CuMg₁₄Zr (No. 187); r2SCAN meta-GGA; Im ε_inter at ħω = 3 eV 8.0; Im ε_inter at ħω = 5 eV 1.5
PaTe3 (P21/m); r2SCAN+rVV10; convex hull distance ΔE_hull 0.0 meV per atom; cohesive energy of the solid 4.47 eV per atom; density 7.85 g/cm^3; ΔHf (incl. SOC) -0.903 eV per atom
Co2SbAsS2 (P21); PET-OMat-S+D3(BJ) (machine-learned potential); lowest optical phonon frequency at Γ (imaginary shown as negative) 119.9 cm^-1
melt-quenched amorphous Ni₃₁Fe₃₀Co₈B₃₁; r2SCAN meta-GGA (remark: a learned potential made the glass); density 7.600 g/cm^3; average coordination number 11.825; average bond length 2.362 Å; formation energy E_f -0.061 eV per atom
Na₂O₈PdSe₂ (No. 2); r2SCAN meta-GGA; optical dielectric constant 2.90; ionic part of the relative permittivity 2.33; index of refraction 1.70; linear birefringence 0.305; normal-incidence reflectivity from ε∞ 0.068; electronic polarizability 18.0 Å³ per formula unit
Mo₄TiV₅ (No. 123); r2SCAN meta-GGA; orbital-resolved DOS at EF for Ti 3d (eV⁻¹ per Ti atom) 1.13; orbital-resolved DOS at EF for V 3d (eV⁻¹ per V atom) 0.86; orbital-resolved DOS at EF for Mo 4d (eV⁻¹ per Mo atom) 0.49
Au2CuSbS4 (I-42m); DFT (PBEsol); atomic volume 21.6 Å3/atom
Au₅Ge₂Sb₂ (No. 12); r2SCAN meta-GGA; bandgap calculated with spin–orbit coupling (SOC) 0.00 eV
AuHoIn (No. 189); r2SCAN meta-GGA; absorption cross section per particle volume (C_abs/V) for a small sphere immersed in water, 400 to 700 nm 15 μm²/μm³; absorption cross section per particle volume (C_abs/V) for a small sphere immersed in water, 700 to 1350 nm 3.5 μm²/μm³
Ca₃SrTe₄ (No. 65), at T = 300 K; r2SCAN+rVV10; intragranular κ_lat along the a axis (grain size 100 nm) 4.2 W/(m K); lattice contribution to the thermal conductivity along b within one grain of size 100 nm 3.9 W/(m K); single-grain lattice thermal conductivity κl (c axis, 100 nm grain) 4.4 W/(m K)
Bi2Te3-type indium(III) telluride (No. 166), electron carriers; HSE06+SOC; S at carrier concentration 1e+21 cm⁻³ and T = 900 K -15 μV/K
Y2SiB3 (Fmmm); r2SCAN meta-GGA; elastic constant C11 359 GPa; elastic constant C12 65.1 GPa; elastic constant C13 35.8 GPa; elastic constant C22 266 GPa; elastic constant C23 69.1 GPa; elastic constant C33 355 GPa
P63/mcm Ta5N6(0001) on P63/mmc V2GaC(0001); r2SCAN+rVV10; work of separation per unit area 2.88 J m-2; minimum distance across the interface d_min 2.89 Å; work function difference (Ta₅N₆ minus V₂GaC) -0.88 eV
Sc3ZnC (Pm-3m); AM05; density of states within about 0.4 eV of the Fermi energy 0.987 states/eV per atom
Sc2MgHf (R3m); r2SCAN meta-GGA; density of states at the Fermi level 0.99 per eV per atom
Al₅AsSb₄ (No. 44), at p = 2 GPa; r2SCAN meta-GGA; calculated band-gap energy 1.21 eV
Ba2AgZnN (P21/m); r2SCAN+rVV10; atomic volume 27.0 Å3/atom
GeLa₈Sn₂ (No. 12); r2SCAN meta-GGA; mean atoms-in-molecules (AIM) basin volume for La 30.1 Å³; mean atoms-in-molecules (AIM) basin volume for Sn 41.1 Å³; mean atoms-in-molecules (AIM) basin volume for Ge 33.9 Å³
FeAl (iron monoaluminide) (No. 74), Fe_Al⁰, Fe-rich limit, 36-atom supercell; DFT (PBEsol); energy of formation -0.12 eV
Mn₂O₆Ti (No. 31); r2SCAN meta-GGA; largest atom-resolved magnetic moment 2.45 μ_B; magnetic polarization J 0.00 T; energy of the lowest non-ferromagnetic order relative to the ferromagnetic state -41 meV per magnetic atom
PbSe₃ (No. 11); optB86b-vdW; net magnetization 0.00 μB/atom
tetragonal Ruddlesden–Popper La4310; r2SCAN+U (remark: metallic, and in good metals electrons carry most of the heat); Pugh's ratio B/G 1.93; vl 6.48 km/s; transverse wave speed cT 3.59 km/s; mean sound velocity vm 4.00 km/s; Debye temperature θD 518 K; κL,min 1.4 W/(m K) [observed: La4Ni3O10 (trilayer Ruddlesden-Popper, monoclinic P21/a, P21/c): Debye temperature 450 K (single crystal, calorimetric, low-temperature heat capacity fit)]
Ba₂MgP₂ (No. 36), electron carriers; HSE06+SOC; S at carrier concentration 1e+18 cm⁻³ and T = 900 K -573 μV/K; S at carrier concentration 1e+19 cm⁻³ and T = 900 K -376 μV/K; S at carrier concentration 1e+20 cm⁻³ and T = 900 K -197 μV/K; S at carrier concentration 1e+21 cm⁻³ and T = 900 K -94 μV/K
NbV2C (Cmcm); r2SCAN meta-GGA; density of states at the Fermi level 0.43 per eV per atom
Co₅Ir₂ (No. 12); r2SCAN, with independent particles; thin-film extinction coefficient (k) at λ = 193 nm 1.74; n (film, λ = 193 nm) 1.19; thickness giving an optical density (OD) of 3 at a wavelength of 193 nm 64 nm
Al₂Ca₂Ga₂Sr (No. 166); r2SCAN meta-GGA; plasma energy ħω_p 3.11 eV; root-mean-square Fermi velocity 4.53 ×10⁵ m/s; ρ0 × λ 24.2 ×10⁻¹⁶ Ω m²; lowest plasma frequency ωp 2.46 eV; largest principal plasma frequency 3.38 eV; resistivity–mean free path product along the best axis 20.5 ×10⁻¹⁶ Ω m²
AuCa₂Pd (No. 225); r2SCAN meta-GGA; G 23.8 GPa; Young's modulus 62.7 GPa; Poisson's ratio ν 0.32; density 7.06 g/cm^3; inverse volume compressibility 56.7 GPa; universal anisotropy factor AU 0.05
Y4Rh9Si5 (R-3m); r2SCAN meta-GGA; bulk modulus B 176 GPa
Pt4Cu2Al9 (P-1), neutral Cu-on-Pt antisite (next to 8 Al, 1 Cu and 2 Pt), 30-atom cell; vdW-DF-cx; density of states within about 0.4 eV of the Fermi energy 0.215 states/eV per atom
C11H7Cl2NS (P21); r2SCAN+rVV10; number of 2p electrons per carbon atom in filled states 2.7; barycentre of the filled part of the C 2p band referenced to the valence band edge Ev -4.77 eV; number of 1s electrons per hydrogen atom in filled states 0.7; barycentre of the filled part of the H 1s band referenced to the valence band edge Ev -5.70 eV; number of 2p electrons per nitrogen atom in filled states 3.6; barycentre of the filled part of the N 2p band referenced to the valence band edge Ev -3.68 eV
hexagonal boron nitride; r2SCAN+rVV10; compressive thermal stress along a per unit temperature rise in a fixed cell at 300 K -2.8 MPa/K; temperature derivative of thermal pressure in the b direction at 300 K -2.8 MPa/K; compressive thermal stress along c per unit temperature rise in a fixed cell at 300 K 1.2 MPa/K
CuIrZr₂ (No. 11); r2SCAN meta-GGA; G 46.9 GPa; Young's modulus 127 GPa; Poisson's ratio ν 0.36; density 10.1 g/cm^3; inverse volume compressibility 148 GPa; universal anisotropy factor AU 1.9